Calculated properties

Sr₃SnO₄ (R3m, No. 160) was studied in PET-MAD, harmonic, at constant volume, on a structure that the potential relaxed and DFT didn't, where its harmonic heat capacity at 298 K by a learned potential equals 177.6 J/(mol K). Within PBEsol+DMFT, TaRu₅Al₄ (P4/mmm, No. 123) is found to have an electronic heat capacity coefficient γ of 17.40 mJ/(mol K²). Ca₂RuGaN (P4/mmm, No. 123) was studied in PBEsol+DMFT, where its electronic heat capacity coefficient γ equals 4.170 mJ/(mol K²). Mg2Sb (C2/m) was studied in r2SCAN, where its energy above hull equals 140 meV/atom, its cohesive energy equals 2.28 eV/atom, its states at Fermi level equals 0.31 per eV per atom, its unenhanced Sommerfeld coefficient equals 2.19 mJ/(mol K²), its density equals 3.95 g/cm³ and its formation energy with spin-orbit coupling equals -0.290 eV/atom. Na7Sr8Mg9 (P-3m1) was studied in r2SCAN, quasi-harmonic to first order, at constant pressure, with the electrons' part, if any, where its heat capacity at constant pressure at 300 K by r2SCAN equals 612 J/(mol K). Ta₃SiC (Cmcm, No. 63) was studied in r2SCAN, where its heat capacity at constant pressure at 300 K equals 106.0 J/(mol K), its specific heat at 300 K equals 0.182 J/(g K) and its electrons part of heat capacity equals 1.5 J/(mol K). WMo₂O₈ (P3̄m1, No. 164) (biaxially strained by +1.5% in the (0001) plane) was studied in PBEsol+DMFT, where its electronic heat capacity coefficient γ equals 8.50 mJ/(mol K²). Within r2SCAN+rVV10, harmonic, Cd4ZnTe5 (I-4) is found to have a ratio of the lowest phonon gap's upper edge to its lower (1 if there is no gap) by r2SCAN of 1.08, a zero-point energy by r2SCAN of 19.8 meV per atom and a vibrational entropy at 298 K by r2SCAN of 462 J/(mol K). VMoFe (P4/nmm, No. 129) was studied in PBEsol+DMFT, where its electronic heat capacity coefficient γ equals 38.70 mJ/(mol K²). Within r2SCAN, Co₃Zn₂Ga₂ (R3̄m, No. 166) is found to have an energy above hull of 132 meV/atom, a cohesive energy of 3.26 eV/atom, a states at Fermi level of 0.55 per eV per atom, an unenhanced Sommerfeld coefficient of 9.10 mJ/(mol K²) and a density of 8.23 g/cm³. Within first-order quasi-harmonic phonons in HSE06 (with r2SCAN's k-mesh correction), ZnAl₂O₄ spinel (Fd3̄m, No. 227) is found to have a Reuss bulk modulus at 300 K by HSE06 of 203.6 GPa, a mean linear thermal expansion at 300 K by HSE06 of 5.8 10⁻⁶/K, a mean Grüneisen parameter at 300 K by HSE06 of 1.20, a heat capacity at constant pressure at 300 K by HSE06 of 119.7 J/(mol K), a thermal pressure coefficient at 300 K by HSE06 of 3.55 MPa/K and a volume at 300 K with vibrations by HSE06 of 9.53 Å³ per atom. Experiment gives it a bulk modulus of 202 GPa (normal spinel, powder), a linear thermal expansion coefficient of 8.72 10⁻⁶/K (298 to 1273 K), a Grüneisen parameter of 1.39 (spinel, powder, X-ray diffraction), a heat capacity of 119.36 J/(mol K) (298 K) and a volume of 9.44 Å³/atom (diffraction). TbPd2Ge2 (I4/mmm) was studied in r2SCAN, where its vibrational entropy (50 K) equals 29.0 J/(mol K), its vibrational entropy (100 K) equals 78.5 J/(mol K), its vibrational entropy (200 K) equals 151.0 J/(mol K), its vibrational entropy (298 K) equals 197.5 J/(mol K), its vibrational entropy (600 K) equals 283.0 J/(mol K) and its vibrational entropy (1000 K) equals 346.0 J/(mol K).